DFT results

In experiments on Cu2ZnSnS4 (I-4), the highest zone-centre phonon is 352 cm⁻¹ (single crystal, polarised Raman scattering). At the r2SCAN level, tetragonal Cu2ZnSnS4 (CZTS) (space group P-42m) (remark: without LO-TO splitting) shows a highest-frequency Γ mode without LO–TO splitting of 328 cm-1.
Measurements on PdSe2 (Pbca) find a highest zone-centre phonon of 271.5 cm⁻¹ (orthorhombic puckered pentagonal layered, 300 K, Raman). At the r2SCAN+rVV10 level, orthorhombic palladium diselenide (remark: without LO-TO splitting) shows a highest-frequency Γ mode without LO–TO splitting of 266 cm-1.
At the GFN1-xTB (tight binding) level, rhombohedral Al2 As3 In2 P1 (space group R3m) (sheared by +2.25% between the [1-100] and [11-20] axes) (remark: without LO-TO splitting) shows a highest-frequency Γ mode without LO–TO splitting of 364 cm-1.
At the rev-vdW-DF2 level, rhombohedral B6 Ge1 (space group R-3m) (remark: without LO-TO splitting) shows a highest-frequency Γ mode without LO–TO splitting of 963 cm-1.
At the r2SCAN level, monoclinic FeAsS (iron arsenic sulfide) (space group P21/c) (4.5 GPa) (remark: without LO-TO splitting) shows a highest-frequency Γ mode without LO–TO splitting of 474 cm-1.
According to r2SCAN+U, monoclinic O4 Ta1 V1 (space group P2/c) (remark: without LO-TO splitting) has a highest-frequency Γ mode without LO–TO splitting of 828 cm-1.
According to PBEsol, tetragonal Al2 La1 Pd2 (space group P4/nmm) (biaxially strained by +1.5% in the (001) plane, cell otherwise fixed) (remark: without LO-TO splitting) has a highest-frequency Γ mode without LO–TO splitting of 292 cm-1.
According to r2SCAN, tetragonal Mo1 O6 Y2 (space group I41/acd) (remark: without LO-TO splitting) has a highest-frequency Γ mode without LO–TO splitting of 916 cm-1.